Calculated properties

BaSrCu2O8 (P1)
functional: GW (G₀W₀@r2SCAN)
computed Eg: 1.94 eV

O12Pb3Yb4 (P-1, triclinic)
functional: HSE06
computed Eg: 2.51 eV

Cs2UO4 (I4/mmm)
functional: HSE06
computed Eg: 3.67 eV

LiVO2(TeO3) (P212121)
functional: HSE06
computed Eg: 4.02 eV

RbTl2PaTe4 (P2/m)
functional: HSE06
computed Eg: 0.93 eV

Ba5NiO2 (C2/m)
functional: r2SCAN
computed Eg: 0.00 eV

NaPu2Te3 (Immm)
functional: HSE06
computed Eg: 0.00 eV

CuSb2 (Pnnm)
functional: r2SCAN
computed Eg: 0.00 eV

GeP4SiZn2 (I-4, tetragonal)
functional: TASK
computed Eg: 1.70 eV

Y3Pd2Hg4 (C2/m)
functional: PBEsol
computed Eg: 0.00 eV

Sb2SnTe4 (R-3m, rhombohedral), under 3 GPa pressure
functional: HSEsol
computed Eg: 0.17 eV

C7H5ClN4 (P-1)
functional: HSE06
computed Eg: 3.95 eV

BPS4 (P222, orthorhombic)
functional: HSE06
computed Eg: 3.41 eV
observed: BPS4 (alloy, Ibam): band gap = 3.3 eV (UV-vis-NIR spectroscopy)

HgP2 (P43212, tetragonal)
functional: HSE06
computed Eg: 1.82 eV

AgTe2Y (R3m, rhombohedral)
functional: HSE03
computed Eg: 1.17 eV

Hf3S (I-4)
functional: r2SCAN
computed Eg: 0.00 eV

Li2SrSiO4 (I-42m)
functional: HSE06
computed Eg: 6.94 eV

K2PdSSe (Cm)
functional: r2SCAN
computed Eg: 1.15 eV

CuO4Sr2Zn (P4/mmm, tetragonal), (001) in-plane biaxial strain of +2%, no out-of-plane cell relaxation
functional: r2SCAN+D4
computed Eg: 0.00 eV

Pb2F2ClBr (P4mm)
functional: M11
computed Eg: 9.02 eV

GeO8SiSn2 (Imm2, orthorhombic)
functional: GW (G₀W₀@r2SCAN)
computed Eg: 4.02 eV

TeTi3 (Pm-3n, cubic)
functional: r2SCAN
computed Eg: 0.00 eV

C3Ge7Si4 (R3m, rhombohedral), +2.4% equibiaxial strain in (0001)
functional: r2SCAN
computed Eg: 0.00 eV

Ag3CuNi (Cm, monoclinic)
functional: r2SCAN
computed Eg: 0.00 eV